Calculated properties

Task: estimate the r2SCAN result for GdO₈RbTe₂ in C2/c.
Answer: energy above hull (E_hull) 0.0 meV atom⁻¹, cohesive energy of the solid 4.51 eV atom⁻¹, density ρ 6.38 g/cm³ and energy of formation including the spin-orbit interaction -1.825 eV atom⁻¹

Task: estimate the r2SCAN result for LaMo₂O₈Rb in P4/nnc.
Answer: per-axis rms displacement of Rb atoms from equilibrium at 298 K 0.141 angstrom, per-axis rms displacement of La atoms from equilibrium at 298 K 0.083 angstrom, per-axis rms displacement of Mo atoms from equilibrium at 298 K 0.087 angstrom and per-axis rms displacement of O atoms from equilibrium at 298 K 0.116 angstrom

Q: What does r2SCAN + SOC give for GeMnV in Pnma?
A: The magnetic polarization J (spin only) is 0.55 T.

Task: estimate the HSE06 result for the random-alloy phase of Lu₂Ru₁.₇₅Sn₀.₂₅O₇ in Fd3̄m.
Answer: calculated band-gap energy 1.71 eV

Task: estimate the r2SCAN result for Al₃Ge₃Mg in R3̄.
Answer: shear modulus of elasticity 27.0 GPa, Young's modulus of elasticity 69.3 GPa, negative ratio of transverse to axial strain 0.28, density ρ 3.68 g/cm³, B 51.3 GPa and universal anisotropy index A^U 0.97

Q: What does r2SCAN+U give for MnO₆SbSr₂ in I4/m (evaluated at temperature T = 300 K)?
A: The lattice contribution to the thermal conductivity along a within one grain of size 100 nm is 3.4 W/m-K, the lattice contribution to the thermal conductivity along b within one grain of size 100 nm is 3.4 W/m-K and the single-grain lattice thermal conductivity κ_l (c axis, 100 nm grain) is 3.2 W/m-K.

Task: estimate the PBEsol result for the (100) surface plane of SSiU in P4/nmm (film 5.6 angstroms in thickness).
Answer: surface energy σ 1.77 J m⁻²

Q: What does r2SCAN give for AuCdCsSe₂ in Cmme (+1.5% (001) biaxial strain)?
A: The static ε_r is 11.0.

Q: What does r2SCAN+rVV10 give for HgMg₂Se₄Zn in I4̄2m?
A: The 298 K rms displacement ⟨u_c²⟩^(1/2) of magnesium atoms is 0.127 angstrom, the r.m.s. amplitude of thermal vibration of Mg transverse to the c-axis at T = 298 K is 0.127 angstrom, the 298 K rms displacement ⟨u_c²⟩^(1/2) of mercury atoms is 0.176 angstrom, the r.m.s. amplitude of thermal vibration of Hg transverse to the c-axis at T = 298 K is 0.151 angstrom, the 298 K rms displacement ⟨u_c²⟩^(1/2) of zinc atoms is 0.128 angstrom and the r.m.s. amplitude of thermal vibration of Zn transverse to the c-axis at T = 298 K is 0.126 angstrom.

Task: estimate the r2SCAN result for Y4NiSb in P21/m.
Answer: net spin magnetic moment including spin–orbit interaction 0.79 μB per formula unit

Q: What does HSE06 + SOC give for AsCdGePSn in P1?
A: The thermoelectric power of the undoped crystal at 300 K is -56 uV/K, the thermoelectric power of the undoped crystal at 600 K is -58 uV/K and the thermoelectric power of the undoped crystal at 900 K is -48 uV/K.

Task: estimate the r2SCAN result for Nᵢ diffusion in rhombohedral lithium tantalate (q = -3).
Answer: 3D migration energy barrier E_m 1.34 eV

Task: estimate the r2SCAN+rVV10 result for Mn₃Sn in Fm3̄m (remark: not the ground state; doubtful).
Answer: average volume per atom 16.0 Å3/atom
As measured, Mn3Sn (P63/mmc) has a volume of 15.77 Å³/atom (diffraction).

Q: What does r2SCAN give for HoRuSi in Pnma?
A: The ω_p is 3.0 eV, the rms Fermi velocity √⟨v_F²⟩ is 0.28 ×10⁶ m/s, the Allen–Dynes logarithmically averaged phonon energy is 16 meV, the coupling-weighted RMS phonon energy is 22 meV, the Eliashberg function moment 2∫ω α²F(ω) dω is 260 meV² and the λ-weighted median phonon energy is 16 meV.

Q: What does r2SCAN give for TlSrF5 in C2/c?
A: The formation energy is -2.92 eV atom⁻¹.

Task: estimate the r2SCAN result for Ge₇Si₉ in P1.
Answer: m_e* (DOS) 1.0 m₀, conduction band effective density of states N_c at 300 K 2.6e+19 per cm³, CB1–CB2 separation 0.13 eV, effective mass (holes) 0.28 m₀, m_dh* 0.77 m₀ and effective density of states for holes at T = 300 K 1.7e+19 per cm³

Q: What does r2SCAN give for Se₃Ti₂ in R3̄?
A: The average volume per atom is 22.4 Å3/atom.

Q: What does r2SCAN with HSE06 band edges give for Ge(111) covered by WP₂ (remark: this method failed its lab check)?
A: The electron injection barrier is 0.59 eV and the hole injection barrier is 0.06 eV.

Task: estimate the r2SCAN result for a neutral O vacancy in BaP2O6 in P212121 (site 4a at 0.13 0.64 0.12, O-rich).
Answer: ΔE_f without atomic relaxation 5.49 eV and net magnetic moment change Δμ 0.0 Bohr magnetons

Task: estimate the r2SCAN with HSE06 band edges result for the V_{Fe} defect in FePS in P2₁/c (under the most favorable growth conditions for the defect) (remark: further charges may be stable).
Answer: formation energy at the VBM for charge state +4 1.86 eV, formation energy at the VBM for charge state +3 1.09 eV, formation energy at the VBM for charge state +2 1.46 eV, formation energy at the VBM for charge state +1 2.09 eV and formation energy at the VBM for charge state 0 3.06 eV

Task: estimate the PBEsol result for Mg2TiO4 in C2/m.
Answer: average volume per atom 11.6 Å3/atom

Task: estimate the HSE06 result for the (110) surface of Cu2CdSiTeSe3 in Cm (ending in half a plane of Te over Cd, from the bulk band edges).
Answer: valence band maximum below the vacuum level 5.03 eV

Task: estimate the HSE06 result for the (100) surface plane of SeTe₃Zn₄ in P4̄3m (a half-occupied layer of Zn termination above 2 Te, from the bulk band edges).
Answer: surface electron affinity χ 3.37 eV

Task: estimate the r2SCAN result for KLa₅O₁₃V₂ in C2/m.
Answer: band gap pressure coefficient -30.0 meV/GPa, calculated bandgap volume deformation potential α_V 2.96 eV, calculated logarithmic volume derivative of the minimum direct bandgap 2.96 eV and B 98.6 GPa

Q: What does r2SCAN give for Mg2CrV3S8 in R-3m?
A: The formation energy is -1.29 eV atom⁻¹.

Task: estimate the r2SCAN result for Ag₂Sc₃Zr in P4/mmm.
Answer: Sc 3d orbital occupancy per atom 1.8, occupied Sc 3d band center relative to the Fermi level -1.38 eV, Zr 4d orbital occupancy per atom 3.3, occupied Zr 4d band center relative to the Fermi level -1.01 eV, Ag 4d orbital occupancy per atom 9.7 and occupied Ag 4d band center relative to the Fermi level -5.37 eV

Q: What does r2SCAN give for Sc₆Se₂SiTe₃ in C2/m?
A: The real part ε_1 of the complex permittivity for 633 nm light is 4.5 and the imaginary part of the relative permittivity at 633 nm is 7.5.

Task: estimate the r2SCAN result for BS₂Tl in R3̄m (evaluated at temperature T = 300 K).
Answer: frequency ω at which the normalized cumulative κ_L of 100 nm grains reaches 50% 123 1/cm and frequency ω at which the normalized cumulative κ_L of 100 nm grains reaches 90% 309 1/cm

Q: What does HSE06 give for Cu₂KS₄V in Ama2?
A: The calculated band-gap energy is 2.11 eV.

Q: What does r2SCAN+rVV10 give for K₃Gd(C₂O₄)₃·3H₂O in P1̄?
A: The average partial charge on potassium by Bader partitioning is 0.89 e, the average partial charge on gadolinium by Bader partitioning is 2.27 e, the average partial charge on hydrogen by Bader partitioning is 0.62 e, the average partial charge on carbon by Bader partitioning is 1.74 e and the average partial charge on oxygen by Bader partitioning is -1.28 e.

Task: estimate the r2SCAN+rVV10 result for Mg(0001) deposited on A15 W(100), coincidence cell 2.
Answer: work of separation (WoS) 2.98 J m⁻², shortest nearest-neighbour distance across the interface 2.75 angstrom and contact potential difference -1.29 eV

Q: What does LAK give for PdRhTi₄ in P4/mmm?
A: The electronic density of states near the Fermi level (within about 0.4 eV) is 0.614 states/eV per atom.